compound, space group, case, theory, remark, volume per atom [Å^3/atom], observed
Sr2Pt6Si, C2/m, +3% uniaxial deformation along [100], HSE06, -, 18.8, -
PbSmInBr6, P-31c, -, r²SCAN+rVV10, -, 37.2, -
LaScNi10, Pmmm, -, r2SCAN, -, 13.2, -
Ta2Nb3Mo2, R-3m, -, r2SCAN, -, 17.2, -
NaMgVO4, Cmcm, -, r2SCAN, -, 11.8, -
Sc4AgZn, P4/mmm, -, PBEsol, -, 20.6, -
scandium digermanide (ScGe2), Cmcm, biaxially strained by -1% in the (001) plane, PET-OMat-S (machine-learned potential), -, 18.4, -
NiPtBi, P-3m1, -, r²SCAN+rVV10, -, 19.6, -
MgAu2In, Pm, -, r2SCAN, -, 19.6, -
ordered Mg0.5Hg0.5Sb2, F222, -, r²SCAN+rVV10, -, 31.3, -
GeS2, I-42d, -, LDA, doubtful: it relaxed to a cell whose proportions differ from the given one's by over 8%, 22.0, volume 22.88 Å³/atom (diffraction)
MoAlB4, Immm, -, PET-OMat-S (machine-learned potential), -, 8.6, -
MgGaN, P4/nmm, -, LDA, -, 12.3, -
Cu2ZnGe2, P63/mmc, -, r2SCAN, -, 15.6, -
SrHg3, P63/mmc, -, r2SCAN, -, 27.3, -
palladium (Pd), R-3m, -, r2SCAN, -, 15.0, Pd (Fm-3m): volume 14.75 Å³/atom (diffraction)